Sr2Mg [P4/mmm] | r2SCAN | E above hull: 28 meV per atom | E_coh: 1.79 eV per atom | total DOS at the Fermi energy: 1.00 per eV per atom | bare linear specific-heat coefficient γb: 7.08 mJ/(mol K²) | volumetric mass density: 2.54 g/cc
TaRhPt [P63/mmc] | PBEsol+DMFT | γ: 1.968 mJ/(mol K²)
tetragonal WNi4Pt5 [P4/mmm, #123] | r2SCAN | E above hull: 48 meV per atom | E_coh: 5.65 eV per atom | total DOS at the Fermi energy: 0.94 per eV per atom | bare linear specific-heat coefficient γb: 22.1 mJ/(mol K²) | volumetric mass density: 17.07 g/cc | ΔEf with SOC: -0.139 eV per atom
orthorhombic ScVMo [Imma, #74] | PBEsol+DMFT at 600 K with a fixed double counting | magnetic-ion contribution to the states at the poorer edge of the DMFT gap (0 if there is no gap or a wide band sets it): 0.00 % | electronic heat capacity coefficient by DMFT: 21.18 mJ/(mol K²)
orthorhombic Y3Ir2Si2 [Cmcm, #63] | r2SCAN | E above hull: 0.0 meV per atom | E_coh: 6.21 eV per atom | total DOS at the Fermi energy: 0.46 per eV per atom | bare linear specific-heat coefficient γb: 7.56 mJ/(mol K²) | volumetric mass density: 8.41 g/cc | ΔEf with SOC: -1.071 eV per atom
monoclinic Cr3PtP4 [Pm, #6] | r2SCAN | E above hull: 122 meV per atom | E_coh: 4.21 eV per atom | total DOS at the Fermi energy: 0.41 per eV per atom | bare linear specific-heat coefficient γb: 7.68 mJ/(mol K²) | volumetric mass density: 7.06 g/cc | ΔEf with SOC: -0.493 eV per atom
tetragonal CaAu2SnGe [P4/nmm, #129] | r2SCAN | E above hull: 39 meV per atom | E_coh: 3.70 eV per atom | total DOS at the Fermi energy: 0.35 per eV per atom | bare linear specific-heat coefficient γb: 4.15 mJ/(mol K²) | volumetric mass density: 9.35 g/cc | ΔEf with SOC: -0.501 eV per atom
C49-titanium disilicide, spin-orbit: if heavy | r2SCAN with the coupling to phonons | linear specific heat coefficient γel (r2SCAN, incl. any SOC correction): 2.16 mJ/(mol K²) [lab value: TiSi2 (face-centred orthorhombic, Fddd): Sommerfeld coefficient 3.36 mJ/(mol K²) (single crystal, low-temperature heat capacity)]
monoclinic Ra5GeBr5 [C2/m, #12] | r2SCAN+rVV10 | E above hull: 71 meV per atom | E_coh: 3.58 eV per atom | total DOS at the Fermi energy: 0.35 per eV per atom | bare linear specific-heat coefficient γb: 9.1 mJ/(mol K²) | volumetric mass density: 5.50 g/cc | ΔEf with SOC: -1.772 eV per atom
WFe3Si2 [P4/mmm], at 12 GPa | PBEsol+DMFT | γ: 7.644 mJ/(mol K²)
orthorhombic barium tritelluride (BaTe3) [Pmma, #51] | r2SCAN+rVV10 | E above hull: 69 meV per atom | E_coh: 3.45 eV per atom | total DOS at the Fermi energy: 0.13 per eV per atom | bare linear specific-heat coefficient γb: 1.24 mJ/(mol K²) | volumetric mass density: 5.89 g/cc | ΔEf with SOC: -1.013 eV per atom
monoclinic Eu3U2O10 [C2/m, #12] | r2SCAN | E above hull: 6 meV per atom | E_coh: 6.50 eV per atom | total DOS at the Fermi energy: 0.73 per eV per atom | bare linear specific-heat coefficient γb: 25.8 mJ/(mol K²) | volumetric mass density: 9.21 g/cc | ΔEf with SOC: -3.483 eV per atom
CsB3O5 [P212121] | r2SCAN | S_vib(50 K): 24.3 J/(mol K) | S_vib(100 K): 55.8 J/(mol K) | S_vib(200 K): 106.2 J/(mol K) | S_vib(298 K): 148.5 J/(mol K) | S_vib(600 K): 254.7 J/(mol K) | S_vib(1000 K): 352.8 J/(mol K)
Sc4RhZn2Ga [R-3m] | r2SCAN | E above hull: 5 meV per atom | E_coh: 4.06 eV per atom | total DOS at the Fermi energy: 0.55 per eV per atom | bare linear specific-heat coefficient γb: 10.32 mJ/(mol K²) | volumetric mass density: 5.58 g/cc
monoclinic MnRu5 [Cm, #8] | r2SCAN | E above hull: 30 meV per atom | E_coh: 5.80 eV per atom | total DOS at the Fermi energy: 0.80 per eV per atom | bare linear specific-heat coefficient γb: 11.34 mJ/(mol K²) | volumetric mass density: 11.52 g/cc
rhombohedral GaSiP [R3m, #160] | PET-OMAD-S (machine-learned potential) | entropy at 298.15 K: 73.47 J/(mol K)
211 MAX phase vanadium aluminium carbide (V2AlC) | PBEsol+DMFT | γ: 7.100 mJ/(mol K²) [lab value: Sommerfeld coefficient 9.08 mJ/(mol K²) (MAX phase, low-temperature heat capacity)]
rhombohedral Tl6PoO12 [R-3, #148] | r2SCAN | E above hull: 13 meV per atom | E_coh: 3.34 eV per atom | total DOS at the Fermi energy: 0.03 per eV per atom | bare linear specific-heat coefficient γb: 1.3 mJ/(mol K²) | volumetric mass density: 10.16 g/cc | ΔEf with SOC: -0.708 eV per atom
monoclinic Ag2BrClF [C2/m, #12] | r2SCAN+rVV10 | E above hull: 24 meV per atom | E_coh: 2.75 eV per atom | total DOS at the Fermi energy: 0.37 per eV per atom | bare linear specific-heat coefficient γb: 4.35 mJ/(mol K²) | volumetric mass density: 5.42 g/cc
ferroelectric lithium metatantalate (LiTaO3) [R3c, #161] | r2SCAN | equilibrium volume at 300 K: 10.68 Å3/atom | mass density at 300 K: 7.33 g/cc | bulk modulus K0 in the static approximation: 133 GPa | inverse compressibility at 0 K: 126 GPa | inverse compressibility at 300 K: 123 GPa | Cp(300 K): 96.5 J/(mol K) [lab value: volume 10.56 Å³/atom (diffraction), density 7450 kg/m³ (single crystal, trigonal 3m), bulk modulus 126.36 GPa (trigonal, 298 K, Hill average of measured adiabatic single-crystal elastic constants), heat capacity 102 J/(mol K) (single crystal)]
(11-20) trigonal IrCo4Ni3 surface [P3m1, #156], t_film = 3.8 Å | PBEsol+DMFT | γ: 212.00 mJ/(mol K²)
tetragonal Ti4RhCu [P4/mmm, #123] | r2SCAN | E above hull: 17 meV per atom | E_coh: 5.05 eV per atom | total DOS at the Fermi energy: 0.47 per eV per atom | bare linear specific-heat coefficient γb: 6.66 mJ/(mol K²) | volumetric mass density: 6.48 g/cc
tetragonal SrPd2Au4 [I4/mmm, #139] | r2SCAN | E above hull: 20 meV per atom | E_coh: 3.84 eV per atom | total DOS at the Fermi energy: 0.33 per eV per atom | bare linear specific-heat coefficient γb: 5.46 mJ/(mol K²) | volumetric mass density: 13.47 g/cc | ΔEf with SOC: -0.453 eV per atom
rhombohedral ordered ScSb0.5As0.5 [R-3m, #166] | PET-OMAD-S (machine-learned potential) | lowest zone-center optical phonon frequency (negative if imaginary): 140.7 cm⁻¹ | isotropically averaged linear thermal expansion coefficient (TEC) at 300 K: 10.90 10⁻⁶/K | in-plane (⊥ c) coefficient of linear thermal expansion at 300 K: 15.59 10⁻⁶/K | CTE ∥ c at 300 K: 1.518 10⁻⁶/K | Gruneisen gamma at 300 K: 1.421 | Cp at 300 K: 47.66 J/(mol K)
orthorhombic Ti3Cu4Ga4 [Immm, #71] | r2SCAN | E above hull: 23 meV per atom | E_coh: 4.06 eV per atom | total DOS at the Fermi energy: 0.45 per eV per atom | bare linear specific-heat coefficient γb: 11.7 mJ/(mol K²) | volumetric mass density: 7.21 g/cc
orthorhombic MgNi2Sb [Immm, #71] | PBEsol+DMFT | γ: 4.396 mJ/(mol K²)
rhombohedral Sc4Pd2PtZn [R-3m, #166] | r2SCAN | E above hull: 6 meV per atom | E_coh: 4.83 eV per atom | total DOS at the Fermi energy: 0.69 per eV per atom | bare linear specific-heat coefficient γb: 12.96 mJ/(mol K²) | volumetric mass density: 7.54 g/cc | ΔEf with SOC: -0.891 eV per atom
trigonal SrHfWO6 [P-31c, #163] | r2SCAN | S_vib(50 K): 22.5 J/(mol K) | S_vib(100 K): 62.1 J/(mol K) | S_vib(200 K): 136.8 J/(mol K) | S_vib(298 K): 198.0 J/(mol K) | S_vib(600 K): 332.1 J/(mol K) | S_vib(1000 K): 441.0 J/(mol K)
Ag2TiSiO5 [P4/nmm] | r2SCAN | Cv(50 K): 51.3 J/(mol K) | Cv(100 K): 89.1 J/(mol K) | Cv(200 K): 138.6 J/(mol K) | Cv(298 K): 167.4 J/(mol K) | Cv(600 K): 204.3 J/(mol K) | Cv(1000 K): 216.9 J/(mol K)
BaLa3Ru [Pmmm] | r2SCAN | E above hull: 59 meV per atom | E_coh: 4.18 eV per atom | total DOS at the Fermi energy: 1.18 per eV per atom | bare linear specific-heat coefficient γb: 13.95 mJ/(mol K²) | volumetric mass density: 5.39 g/cc
orthorhombic Y3RhPd2 [Cmmm, #65] | r2SCAN | E above hull: 21 meV per atom | E_coh: 5.22 eV per atom | total DOS at the Fermi energy: 0.50 per eV per atom | bare linear specific-heat coefficient γb: 7.02 mJ/(mol K²) | volumetric mass density: 7.71 g/cc
monoclinic Al2Nb2C3 [C2/m, #12] | PBEsol+DMFT | γ: 5.621 mJ/(mol K²)